Simulation summary

Compound	Symmetry	Case	Theory	Remark	Result	experimental value
La₂Bi₄O₉	No. 5	-	r2SCAN	-	centre wavenumber of the strongest Raman band 595 cm^-1; integrated intensity of the strongest Raman line as a percentage of the total 11; absolute Raman scattering efficiency of the strongest line 350 ×10⁻⁹ per cm per sr; total Raman scattering efficiency S 3200 ×10⁻⁹ per cm per sr; average high-frequency dielectric constant ε∞ 5.50	-
amorphous 58.2ZnO-22.7Ga₂O₃-19.1In₂O₃ (mol%)	-	-	r2SCAN	a learned potential made the glass	static dielectric constant 12.9	-
orthorhombic perovskite strontium hafnium oxide	No. 62	hafnium-on-strontium antisite defect	r2SCAN with HSE06 band edges	-	number of unpaired spins in charge state +2 0.00; number of unpaired spins in charge state +1 1; number of unpaired spins in charge state 0 0.00; number of unpaired spins in charge state -1 1; number of unpaired spins in charge state -2 0.00	-
silver gallium ditelluride	No. 1	-	PET-MAD-S 1.6 (machine-learned potential)	-	volume per atom 32 A^3/atom	AgGaTe2 (I-42d): volume 29.51 Å³/atom (diffraction)
Ni2AsSe2	-	sheet	r2SCAN	-	average DOS within approximately ±0.2 eV of the Fermi level 0.451 states/eV per atom	-
Mg₄AuIn₃	No. 123	-	r2SCAN	-	CIE L* 94; a* value -2; b* coordinate in CIELAB colour space 5; CIELAB chroma 6	-
Sr₂SnF₈	No. 8	-	r2SCAN shifted to the HSE06 gap	-	static refractive index n(0) 1.51; clamped-ion dielectric permittivity ε(∞) 2.29; real part of the complex refractive index at 589 nm 1.52; optical anisotropy Δn in the long-wavelength limit 0.005; refractive-index anisotropy at 589 nm 0.005; Abbe number Vd 88	-
rhombohedral barium metatitanate	No. 160	-	r2SCAN	-	C11 260 GPa; C12 72.5 GPa; C13 33.1 GPa; C33 239 GPa; C44 38.8 GPa; C14 -45.9 GPa	-
CaNiGe	No. 129	-	HSE06	-	computed energy band gap 0.0 eV	-
PdCu₆Au	No. 187	-	r2SCAN	-	CIE L* 84; a* value 0.00; b* coordinate in CIELAB colour space 6; CIELAB chroma 6	-
Cu₈Ge₃	No. 12	-	r2SCAN	-	bulk elastic modulus 136 GPa	-
AgAlSeS	No. 9	selenium vacancy defect, defect formation energy minimized over growth conditions	r2SCAN with HSE06 band edges	-	formation energy (EF = Eg/2) 2.14 eV	-
ScPt₅	No. 65	-	r2SCAN	-	formation energy per atom -0.8 eV/atom	-
KSr₂Ir	No. 166	-	r2SCAN+rVV10	-	G 4 GPa; elastic modulus 11 GPa	-
C₆H₆B₂O₄F₂	No. 2	-	r2SCAN+rVV10	-	hole eff. mass (3° from a) 1.7 m_0; effective hole mass along a direction 5 degrees from the crystallographic b axis 8.7 m_0	-
CuCdF₄	No. 14	-	r2SCAN+U	-	volume per atom 13 A^3/atom	CuCdF4 (I4/mcm): volume 12.21 Å³/atom (293 K, diffraction)